Simulation summary

TmPO4 (I41/amd) by PBEsol, Reuss's bound at 300 K, on the crystal relaxed again in that → bulk modulus 148 GPa; vs lab value: bulk modulus = 144 GPa (zircon, 300 K, high-pressure XRD)
Sr$_{2}$MgGa$_{3}$Ge$_{4}$ (P$\bar{4}$m2) by r2SCAN → volume 22.2 Å³ per atom
NbSiB (Pmmm) by phonons alone in r2SCAN, at 300 K → mean free path of electrons at 300 K in r2SCAN, with any correction for spin-orbit coupling 14.7 nm, phonon-limited resistivity at 300 K in r2SCAN, with any correction for spin-orbit coupling 17.24 μΩ cm
C$_{9}$H$_{7}$BrO$_{2}$ (P1) by r2SCAN+rVV10 → hole mass (at 20° from [1−10]) 6.9 m_e, hole mass (at 16° from [110]) 7.5 m_e, hole mass (at 4° from the normal to the ab plane) 38 m_e
Sc$_{6}$FeAs$_{2}$ (P$\bar{6}$2m) by r2SCAN → states at the Fermi level per eV per atom of its element (Sc 3d) 0.93, states at the Fermi level per eV per atom of its element (Fe 3d) 0.33, states at the Fermi level per eV per atom of its element (As 4s) 0.009, states at the Fermi level per eV per atom of its element (As 4p) 0.10
Cs$_{2}$Pb$_{2}$O$_{3}$ (I2$_{1}$3) by HSE06 → computed band gap 2.46 eV
Ba2ZrS4 (I4/mmm), Nb on Zr's site by r2SCAN+rVV10 with HSE06 band edges (remark: further charges may be stable; The perfect crystal gains by a distortion that a defect or a carrier set off in another calculation, so it is probably unstable at 0 K, and these numbers are for the undistorted form) → transition level above valence band (+1/0) 0.98 eV, transition level below conduction band (+1/0) 0.37 eV
In$_{0.5625}$Al$_{0.0625}$Ga$_{0.375}$As–Al$_{0.3125}$Ga$_{0.6875}$As$_{0.8125}$Sb$_{0.1875}$ heterointerface, (001) orientation, at the in-plane lattice constant of InP by HSE06+SOC → electron barrier from the first layer into the second 0.540 eV, hole barrier from the first layer into the second -0.157 eV, computed first layer's gap 0.691 eV, computed second layer's gap 1.07 eV